scheelite YLiF₄
functional: BLYP
mean atomic volume: 12.6 Å³/atom
expt.: volume = 11.93 Å³/atom (diffraction)

GaMgAs (space group C2)
functional: r²SCAN
mean atomic volume: 22.4 Å³/atom

Zn₂SiO₄ (space group I4̄2m)
functional: mBEEF
mean atomic volume: 12.6 Å³/atom
expt.: Zn2SiO4 (R-3): volume = 12.46 Å³/atom (diffraction)

CS₁₄ (space group R3̄m), at 3 GPa
functional: PBEsol+D3(BJ)
mean atomic volume: 19.8 Å³/atom
expt.: CS14 (R-3m) at ambient pressure: volume = 25.30 Å³/atom (diffraction)

Mn₂Ca₂SbAsH₂ (space group P4mm), 1 + 1 superlattice
functional: PBEsol
remark: not the ground state
mean atomic volume: 15.7 Å³/atom

SrPb4SeS4 (space group Imm2)
functional: PBEsol
mean atomic volume: 26.5 Å³/atom

Mg₆FeGe₂ (space group P6̄2m)
functional: PBEsol
mean atomic volume: 18.3 Å³/atom

GeSi₃ (space group P4̄m2)
functional: r²SCAN
mean atomic volume: 20.7 Å³/atom

PbAu₃Sr₂ (space group R3̄m)
functional: r²SCAN
mean atomic volume: 25.0 Å³/atom

AuRh3 (space group P-6m2)
functional: AM05
mean atomic volume: 14.4 Å³/atom

SnRh₂Ba (space group R3̄m), +0.75% uniaxial strain along [0001]
functional: HSE06
mean atomic volume: 24.8 Å³/atom

IrRuCaGe₂ (space group I4̄m2)
functional: r²SCAN
mean atomic volume: 18.0 Å³/atom

IrCaNaH₆ (space group F4̄3m)
functional: r²SCAN
mean atomic volume: 10.3 Å³/atom

Hf₂NbTa₃C₆ (space group P3m1)
functional: r²SCAN
mean atomic volume: 11.5 Å³/atom

AgHf (space group P4/nmm)
functional: RPBE
mean atomic volume: 20.3 Å³/atom

Mn₂PbKBr₈ (space group P3̄)
functional: r2SCAN+U+rVV10
mean atomic volume: 32.8 Å³/atom

C11H8AuCl2N (space group Cc)
functional: r2SCAN+rVV10
mean atomic volume: 11.2 Å³/atom
expt.: volume = 11.93 Å³/atom (293 K, diffraction)

Ti₂As (space group Pnma)
functional: MS0
mean atomic volume: 15.9 Å³/atom

AlZnIr₂ (space group Fm3̄m)
functional: r²SCAN
mean atomic volume: 13.4 Å³/atom

Bi₂Ta₉Na (space group P4/mmm)
functional: r²SCAN
mean atomic volume: 20.3 Å³/atom

Bi₂PbAg₂Ba₂Te₄ (space group P3̄m1)
functional: r2SCANh
mean atomic volume: 36.7 Å³/atom

OsW₂N (space group P6̄m2)
functional: r²SCAN
mean atomic volume: 12.6 Å³/atom

CuSrLiF₆ (space group P312), +1.5% uniaxial strain along [1-100]
functional: PBEsol
mean atomic volume: 13.2 Å³/atom

AlAuCuZr (space group P6̄m2)
functional: r²SCAN
mean atomic volume: 16.9 Å³/atom

NbLaO₄ (space group P3₁21)
functional: r²SCAN
mean atomic volume: 19.3 Å³/atom
expt.: NbLaO4 (C2/c): volume = 13.95 Å³/atom (diffraction)

BeCu2SnSeS3 (space group P1)
functional: SevenNet-0 (machine-learned potential)
mean atomic volume: 19.5 Å³/atom

Ir₃Zr₂Hf (space group Immm)
functional: r²SCAN
mean atomic volume: 18.1 Å³/atom

PtRhNi₆ (space group P4/mmm)
functional: r²SCAN
mean atomic volume: 11.7 Å³/atom

AgPt₈La₃ (space group R3m)
functional: r²SCAN
mean atomic volume: 19.3 Å³/atom

HgZn₂S₂Te (space group I4̄m2)
functional: HSE06
mean atomic volume: 24.8 Å³/atom

Ti₂ScNaO₆ (space group Pmc2₁)
functional: PBE0
mean atomic volume: 10.4 Å³/atom

Y2Zr8O19 (space group P-4m2)
functional: r²SCAN
mean atomic volume: 11.8 Å³/atom